PdMoTi (P4/nmm, No. 129)
functional: HSE06
calculated band gap: 0.00 eV

orthorhombic ZnSiN2 (Pna21)
functional: evGW0
calculated band gap: 5.47 eV

Ta8Ba20O39 (C2, No. 5)
functional: r2SCAN
calculated band gap: 0.00 eV

HgZn3BeTe5 (P1, No. 1)
functional: HSE06
calculated band gap: 2.05 eV

skutterudite Pt4ThGe12
functional: r2SCAN
calculated band gap: 0.00 eV
measured: band gap = 0 eV (a metal, no gap)

ordered Hf0.5Ti0.5O2 (Cmmm, No. 65)
functional: GW (G0W0 from r²SCAN)
calculated band gap: 3.96 eV
measured: Hf0.5Ti0.5O2 (orthorhombic, Pbcn): optical gap = 3.42 eV (film, annealed, indirect allowed transition, XPS Hf:Ti 0.38:0.62, optical absorption)

Ir7CoRu4 (C2, No. 5), -1.2% uniaxial strain along [010]
functional: HSE06
calculated band gap: 0.00 eV

ordered Hf0.5Ti0.5S2 (P-3m1, No. 164), 1 + 1 superlattice
functional: r²SCAN+D3(BJ)
calculated band gap: 0.55 eV

Ni3Ag2In (C2), at 5 GPa
functional: PBEsol
calculated band gap: 0.00 eV

Sn2In6Sr (P4/mmm, No. 123)
functional: HSE06
calculated band gap: 0.00 eV

InSiS3 (P-31m, No. 162)
functional: HSE06+D3
calculated band gap: 2.32 eV

AuKTe2 (100) (P4/mbm, No. 127), 8.0 Å film
functional: HSE06
calculated band gap: 1.67 eV

Ba4LuIr3O12 (R-3m)
functional: HSE06
calculated band gap: 0.63 eV

ordered GaP0.5Sb0.5 (R3m, No. 160), -2.4% biaxial strain in the (0001) plane
functional: revPBE0+SOC
calculated band gap: 0.74 eV

NbCuCs2Te4 (Pca2_1, No. 29)
functional: HSE06
calculated band gap: 1.87 eV

MoZrC (P31m, No. 157), on the lattice of TiMoC
functional: HSE12
calculated band gap: 0.00 eV